Calculations on LaInAl intermetallic (Immm) with r2SCAN yield a shear modulus of 43.7 GPa, a Young's modulus of 105 GPa, a Poisson ratio of 0.21, a density of 5.63 g/cm³, a hydrostatic bulk modulus of 57.0 GPa and a universal anisotropy index of 0.34.

Calculations on YOs4P12 (yttrium osmium phosphide) (Im-3) with r2SCAN yield a shear modulus of 116 GPa, a Young's modulus of 289 GPa, a Poisson ratio of 0.24, a density of 7.69 g/cm³, a hydrostatic bulk modulus of 188 GPa and a universal anisotropy index of 0.00. When it is measured, the bulk modulus is 189 GPa (synchrotron powder XRD in diamond anvil cell to 10 GPa).

With r2SCAN, we obtain for Mg2CdZnS4 (magnesium cadmium zinc sulfide) (Pmn2_1) a shear modulus of 22 GPa and a Young's modulus of 60 GPa.

With r2SCAN, we obtain for CuAu-ordered Ga0.5Al0.5As (P-4m2) a shear modulus of 46.2 GPa, a Young's modulus of 115 GPa, a Poisson ratio of 0.24, a density of 4.48 g/cm³, a hydrostatic bulk modulus of 74.2 GPa and a universal anisotropy index of 0.47.

Calculations on Co4GeAs3 (Pm) with r2SCAN yield a shear modulus of 95.6 GPa, a Young's modulus of 242 GPa, a Poisson ratio of 0.26, a density of 8.51 g/cm³, a hydrostatic bulk modulus of 170 GPa and a universal anisotropy index of 0.31.

With r2SCAN, we obtain for Mn4CuZnN2 (Amm2) a shear modulus of 83.2 GPa, a Young's modulus of 200 GPa, a Poisson ratio of 0.20, a density of 6.76 g/cm³, a hydrostatic bulk modulus of 112 GPa and a universal anisotropy index of 0.03.

Calculations on YScSbTe (R3m) with r2SCAN+rVV10 yield a shear modulus of 38.8 GPa, a Young's modulus of 97.4 GPa, a Poisson ratio of 0.26, a density of 5.80 g/cm³, a hydrostatic bulk modulus of 66.6 GPa and a universal anisotropy index of 0.44.

Calculations on Ti4RuIr3 intermetallic (Fmmm) with r2SCAN yield a shear modulus of 89.6 GPa, a Young's modulus of 239 GPa, a Poisson ratio of 0.33, a density of 12.2 g/cm³, a hydrostatic bulk modulus of 238 GPa and a universal anisotropy index of 0.22.

With r2SCAN+U, we obtain for BaV3O8 (barium vanadium oxide) (P-1) a shear modulus of 35.0 GPa, a Young's modulus of 85.9 GPa, a Poisson ratio of 0.23, a density of 4.34 g/cm³, a hydrostatic bulk modulus of 48.6 GPa and a universal anisotropy index of 2.1.

With r2SCAN, we obtain for Li3FeN2 (lithium iron nitride) (Ibam) a shear modulus of 75.5 GPa, a Young's modulus of 179 GPa, a Poisson ratio of 0.18, a density of 3.16 g/cm³, a hydrostatic bulk modulus of 93.6 GPa and a universal anisotropy index of 0.91.

Calculations on ScMg2In intermetallic (P4/mmm) with r2SCAN yield a shear modulus of 29.0 GPa, a Young's modulus of 74.2 GPa, a Poisson ratio of 0.28, a density of 3.94 g/cm³, a hydrostatic bulk modulus of 56.1 GPa and a universal anisotropy index of 5.4.

Calculations on SrY2PdO5 (strontium yttrium palladium oxide) (P4/mbm) with r2SCAN yield a shear modulus of 51.8 GPa, a Young's modulus of 139 GPa, a Poisson ratio of 0.34, a density of 6.21 g/cm³, a hydrostatic bulk modulus of 143 GPa and a universal anisotropy index of 1.4.

With r2SCAN, we obtain for CdTe2 (cadmium telluride) (Pa-3) a shear modulus of 16 GPa and a Young's modulus of 43 GPa.

Calculations on V16BeAg8Ca3O48 (P1) with PBEsol yield a shear modulus of 20 GPa and a Young's modulus of 53 GPa.

With r2SCAN, we obtain for Sc8Ag2In (C2/m) a shear modulus of 24.8 GPa, a Young's modulus of 66.1 GPa, a Poisson ratio of 0.33, a density of 4.58 g/cm³, a hydrostatic bulk modulus of 64.1 GPa and a universal anisotropy index of 3.4.

With r2SCAN, we obtain for Cd2AsO4F (C2/c) a shear modulus of 31.2 GPa, a Young's modulus of 84.2 GPa, a Poisson ratio of 0.35, a density of 5.59 g/cm³, a hydrostatic bulk modulus of 93.4 GPa and a universal anisotropy index of 0.40.

With r2SCAN+rVV10, we obtain for AgTe5 (Cmcm) a shear modulus of 13.1 GPa, a Young's modulus of 36.4 GPa, a Poisson ratio of 0.38, a density of 7.03 g/cm³, a hydrostatic bulk modulus of 51.0 GPa and a universal anisotropy index of 2.7.

Calculations on MnCo3Al2 intermetallic (P-3m1) with r2SCAN yield a shear modulus of 117 GPa, a Young's modulus of 291 GPa, a Poisson ratio of 0.24, a density of 6.93 g/cm³, a hydrostatic bulk modulus of 189 GPa and a universal anisotropy index of 0.86.

With r2SCAN+rVV10, we obtain for C11H10BrN3O (P-1) a shear modulus of 5.6 GPa, a Young's modulus of 14.8 GPa, a Poisson ratio of 0.32, a density of 1.78 g/cm³, a hydrostatic bulk modulus of 12.4 GPa and a universal anisotropy index of 5.5.

Calculations on Ca2AgIn3 (Pmm2) with r2SCAN yield a shear modulus of 30.3 GPa, a Young's modulus of 74.2 GPa, a Poisson ratio of 0.23, a density of 5.71 g/cm³, a hydrostatic bulk modulus of 41.6 GPa and a universal anisotropy index of 0.54.

Calculations on Ti2Mo2Ru (I4/mmm) with r2SCAN yield a shear modulus of 108 GPa, a Young's modulus of 278 GPa, a Poisson ratio of 0.29, a density of 8.51 g/cm³, a hydrostatic bulk modulus of 216 GPa and a universal anisotropy index of 0.34.

With r2SCAN, we obtain for Al2CuRh2CoTi2 (P-4m2) a shear modulus of 82.2 GPa, a Young's modulus of 215 GPa, a Poisson ratio of 0.31, a density of 7.30 g/cm³, a hydrostatic bulk modulus of 184 GPa and a universal anisotropy index of 0.66.

Calculations on Tl6SCl4 (P4/mnc) with r2SCAN+rVV10 yield a shear modulus of 10.4 GPa, a Young's modulus of 27.1 GPa, a Poisson ratio of 0.30, a density of 7.34 g/cm³, a hydrostatic bulk modulus of 22.6 GPa and a universal anisotropy index of 0.52.

Calculations on blue gold (In2Au) with r2SCAN yield a shear modulus of 22 GPa and a Young's modulus of 59 GPa.

Calculations on Cs2Mn(SeO4)2·6H2O (P2_1/c) with r2SCAN+U yield a shear modulus of 8.0 GPa, a Young's modulus of 21.5 GPa, a Poisson ratio of 0.35, a density of 3.03 g/cm³, a hydrostatic bulk modulus of 23.0 GPa and a universal anisotropy index of 0.87. Experiment gives it a density of 3.008 g/cm³ (single crystal, 293 K).

With r2SCAN, we obtain for NbNi4Ir intermetallic (F-43m) a shear modulus of 134 GPa, a Young's modulus of 344 GPa, a Poisson ratio of 0.28, a density of 12 g/cm³, a hydrostatic bulk modulus of 262 GPa and a universal anisotropy index of 0.00.

With r2SCAN, we obtain for RhAsTe (P2_13) a shear modulus of 84.3 GPa, a Young's modulus of 208 GPa, a Poisson ratio of 0.23, a density of 8.50 g/cm³, a hydrostatic bulk modulus of 129 GPa and a universal anisotropy index of 0.24. Experimentally, RhAsTe (pyrite-type derivative) has a density of 8.66 g/cm³ (298 K, X-ray density).

Calculations on La2Ni4CuAs3 (P-4m2) with r2SCAN yield a shear modulus of 52.9 GPa, a Young's modulus of 139 GPa, a Poisson ratio of 0.32, a density of 8.01 g/cm³, a hydrostatic bulk modulus of 127 GPa and a universal anisotropy index of 0.36.

With r2SCAN, we obtain for Mn3Pt intermetallic (P6_3/mmc) a shear modulus of 65.9 GPa, a Young's modulus of 167 GPa, a Poisson ratio of 0.27, a density of 10.3 g/cm³, a hydrostatic bulk modulus of 120 GPa and a universal anisotropy index of 0.27. Experimentally, Mn3Pt (Pm-3m) has a bulk modulus of 111 GPa.

Calculations on MoIr5Ga4 intermetallic (P4/mmm) with r2SCAN yield a shear modulus of 98.6 GPa, a Young's modulus of 263 GPa, a Poisson ratio of 0.33, a density of 15.8 g/cm³, a hydrostatic bulk modulus of 261 GPa and a universal anisotropy index of 0.64.

Calculations on BaPdGe2Si (I4mm) with r2SCAN yield a shear modulus of 41.9 GPa, a Young's modulus of 107 GPa, a Poisson ratio of 0.28, a density of 6.58 g/cm³, a hydrostatic bulk modulus of 80.1 GPa and a universal anisotropy index of 0.13.

With r2SCAN, we obtain for AcRhC2 (actinium rhodium carbide) (P4_1) a shear modulus of 58 GPa and a Young's modulus of 154 GPa.